Sc4CSeS2 (P2/m) / PET-MAD-S 1.6 (machine-learned potential) / formation energy: -1.78 eV per atom
Fm-3m RbBr (100) grown on P6<sub>3</sub>/mmc MoSe<sub>2</sub> (0001) / r2SCAN+rVV10 with HSE06 band edges / valence offset (film less substrate): -1.19 eV / conduction offset (film less substrate): 2.77 eV
RbMgTiBr<sub>6</sub> (#15) / r2SCAN+U+rVV10 / mean Bader charge (Rb): 0.87 e / mean Bader charge (Mg): 1.71 e / mean Bader charge (Ti): 1.82 e / mean Bader charge (Br): -0.73 e
Fm-3m YH2(110) on I4/mmm Ca4Bi2O(001) / r2SCAN+rVV10 (remark: this method failed a lab check: work of separation) / work of separation: 0.80 J/m²
Ag<sub>2</sub>PbSiSe<sub>2</sub>Te<sub>2</sub> (#5) / MACE-MPA-0 (machine-learned potential) / volume: 28.7 Å³ per atom
tetradymite-type Sb<sub>2</sub>SeTe<sub>2</sub> (#166) / PET-MAD-S 1.6+D3(BJ) (machine-learned potential) / volume: 31.0 Å³ per atom [experiment: volume = 30.32 Å³/atom (302 K, diffraction)]
(31-1)-oriented ZrTiC surface (#12) / r2SCAN / surface energy: 1.88 J/m²
MgGaAlTe<sub>2</sub>Se<sub>2</sub> (#1) / r2SCAN and r2SCAN+rVV10 (remark: signs depend on the cell's orientation) / Pockels coefficient (r23): 1.13 pm/V / Pockels coefficient (r42): 0.85 pm/V / Pockels coefficient (r21): 0.72 pm/V / Pockels coefficient (r33): 0.54 pm/V / Pockels coefficient (r13): -0.51 pm/V / Pockels coefficient (r11): -0.41 pm/V
rock-salt lead polonide, evaluated at temperature T = 300 K / r2SCAN+rVV10 / frequency below which heat is carried in 100 nm grains (50%): 35 cm-1 / frequency below which heat is carried in 100 nm grains (90%): 69 cm-1
SrTa<sub>2</sub>O<sub>6</sub> (strontium metatantalate) (#162), (11-20) face, 5.3 Å slab / HSE06 / surface ionization energy: 7.68 eV
tetragonal thallium indium ditelluride, -1% equibiaxial strain in (100) / r2SCAN / theoretical smallest direct gap: 1.022 eV
Hf<sub>3</sub>Si<sub>4</sub>C<sub>2</sub>Ge<sub>5</sub> (#160) / PET-OMAD-S (machine-learned potential) / elastic constant C11: 78.47 GPa / elastic constant C12: 62.86 GPa / elastic constant C13: 93.29 GPa / elastic constant C33: 225.0 GPa / elastic constant C44: -22.10 GPa
F-43m GaSb(110) on P-4m2 CdZnTe2(112) [zincblende (110)] / r2SCAN+rVV10 with HSE06 band edges (remark: not checked against measurements) / valence offset (film less substrate): 0.70 eV / conduction offset (film less substrate): -0.22 eV
ordered Sc<sub>0.25</sub>In<sub>0.25</sub>Al<sub>0.25</sub>Ga<sub>0.25</sub>N (#8) / PBEsol (remark: doubtful: the cell and its end members may not have kept one structure) / energy of mixing from ScInAl2N4 and ScInGa2N4 in the Cm structure: 1.721 meV/atom
Rh<sub>2</sub>TeO<sub>6</sub> (#136) / HSE06 / theoretical least direct gap: 1.71 eV / theoretical band gap with spin-orbit coupling: 1.50 eV / theoretical least direct gap with spin-orbit coupling: 1.75 eV
Ca(PF<sub>6</sub>)<sub>2</sub> (calcium hexafluorophosphate) (#115) / r2SCAN+rVV10 and r2SCAN / mean electronic permittivity: 1.86
ordered Cd<sub>0.5</sub>Zn<sub>0.5</sub>CoF<sub>4</sub> (#65) / r2SCAN+U / nearest neighbours (Co–F): 2.02 Å / nearest neighbours (Zn–F): 2.03 Å / nearest neighbours (Cd–F): 2.18 Å
NbBr<sub>4</sub> (niobium tetrabromide) (#12) / r2SCAN+rVV10 / mean phonon frequency (Nb): 188 cm-1 / mean phonon frequency (Br): 123 cm-1
BaMg5In2 (Immm) / r2SCAN / interband ε2 (0.5 eV): 39 / interband ε2 (0.75 eV): 30 / interband ε2 (1 eV): 20 / interband ε2 (1.25 eV): 21 / interband ε2 (1.5 eV): 35 / interband ε2 (2 eV): 25
In<sub>3</sub>Ta<sub>3</sub>O<sub>6</sub>(BO<sub>3</sub>)<sub>2</sub> (#189) / r2SCAN / electron mass (in the ab plane): 0.82 m_e / electron mass (along c): 0.56 m_e
Sr<sub>2</sub>Mg<sub>15</sub>In<sub>2</sub> (#166) / r2SCAN / theoretical band gap: 0.00 eV
Sn<sub>2</sub>Ge<sub>7</sub>C<sub>3</sub> (#8), neutral germanium monovacancy (VGe) (site 2 of 7), simulation box of 48 atoms / r2SCAN / density of states within about 0.4 eV of the Fermi level: 0.145 states/eV per atom
C<sub>10</sub>H<sub>6</sub>Cd<sub>2</sub>O<sub>10</sub> (#15) / r2SCAN+rVV10 / elastic constant (C44): 10.6 GPa / elastic constant (C55): 12.9 GPa / elastic constant (C66): 29.6 GPa / elastic constant (C15): -17.2 GPa / elastic constant (C25): -0.7 GPa / elastic constant (C35): -2.7 GPa
BaSrPdGa (#160) / r2SCAN+rVV10 / magnetisation: 0.015 T / spin polarisation at Fermi level: -26 %
CsNaFeO<sub>3</sub> (#63) / r2SCAN+U / electron mass (along c): 0.85 m_e / electron mass (along a): 28 m_e
MnPd<sub>3</sub>O<sub>8</sub> (#166) / r2SCAN / Neel temperature: 48 K / mean field temperature: 65 K / Curie Weiss temperature: -65 K / magnon bandwidth: 11 meV / fastest magnon speed: 8.0 km/s / slowest magnon speed: 4.3 km/s
ErMoB4 (Pbam), (100) surface, ending in B (out of ErMoB) over B, ErMo (out of ErMoB) and B, from the bulk band edges / HSE06 (remark: 4f levels left out) / surface electron affinity: 4.21 eV
PrB3O6 (C2/c) / HSE06 (remark: 4f levels left out) / theoretical least direct gap: 7.41 eV / theoretical band gap with spin-orbit coupling: 7.34 eV
NdRh₃B₂ (P6/mmm) / r2SCAN / mean Bader basin volume (Nd): 17.1 Å³ / mean Bader basin volume (Rh): 15.8 Å³ / mean Bader basin volume (B): 8.1 Å³
(100)-oriented V<sub>3</sub>Ir<sub>2</sub>Pt surface (#123), terminated by 3 V over Ir<sub>2</sub>Pt / r2SCAN / work function: 3.79 eV
Y<sub>4</sub>Ru<sub>3</sub>Pd (#123) / r2SCAN / nearest neighbours (Y–Ru): 2.90 Å / nearest neighbours (Y–Pd): 3.01 Å
Cu<sub>2</sub>NiS<sub>3</sub> (#9) / r2SCAN / bulk modulus: 90 GPa